DFT results

| compound | symmetry | case | experiment | method | computed band gap [eV] |
|---|---|---|---|---|---|
| RaCr5Se8 | C2/m, no. 12 | - | - | HSE06 | 0.0 |
| Ba2SrCa3Te6 | C2/m, no. 12 | - | - | HSE06 | 2.2 |
| Tl2AgAl3Si3O12 | P3, no. 143 | - | - | DD-RSH-CAM with spin-orbit coupling | 5.8 |
| NaPbN | P-1, no. 2 | - | - | r²SCAN | 0.0 |
| C6H5N5 | P-1, no. 2 | - | - | HSE06 | 4.8 |
| HfS2 | R-3m | at 1.5 GPa | HfS2 (1T octahedral layered, P-3m1) at ambient pressure: band gap = 1.96 eV | evGW0@PBEsol | 1.7 |
| RhBiS | P2_13, no. 198 | - | - | WC | 0.4 |
| Mg2PdSi2 | P4/mbm, no. 127 | - | - | PBEsol | 0.0 |
| ordered RbBa0.5Sr0.5Cl3 | P2_1/c, no. 14 | - | - | r²SCAN+rVV10 | 5.9 |
| ordered Cs0.5Na0.5AgCl2 | I222, no. 23 | - | - | HSE06 | 3.2 |
| AgAlSe2 | P4_2/m, no. 84 | - | AgAlSe2 (chalcopyrite, I-42d): band gap = 2.55 eV | GW (G0W0 from r²SCAN) | 4.0 |
| Cu4Ag3Sn3 | P3m1 | on the lattice of Cu4In3Sn3 | - | r²SCAN | 0.0 |